Calculated properties

Compound	Symmetry	Case	Functional	Energy of formation [eV/atom]	lab value
ZrFeIr	Imma	-	DFT-r2SCAN	-0.63	-
HfIrPtZn	I-4m2	-	DFT-r2SCAN	-0.90	-
InSb₂Se	C2/m	-	r2SCAN+rVV10	-0.26	-
KAcN₄H₈	C2/c	-	DFT-r2SCAN	-0.57	-
Sc₂PTe	P6₃/mmc	-	DFT-r2SCAN	-1.61	-
AgCuPd₃Sb	Pmma	superlattice with 2/2 periodicity	PET-MAD-S 1.6 (machine-learned potential)	-0.24	-
β-chromium(III) arsenate	-	-	DFT-r2SCAN	-1.77	CrAsO4 (phase not stated): formation enthalpy -1062.1 kJ/mol (298.15 K)
FeSn₂ (iron distannide)	Fddd	-	r2SCAN+rVV10	0.10	-
InAlSc	F4̄3m	-	DFT-HSE06	-0.16	-
D024 Pd₃Hf	P6₃/mmc	-	BEEF-vdW	-0.83	formation enthalpy -354 kJ/mol (powder, direct synthesis calorimetry)
YPdAs2	P4/nmm	-	DFT-r2SCAN	-0.96	-
KMgSbCl6	P312	-	PBEsol+D3	-1.59	-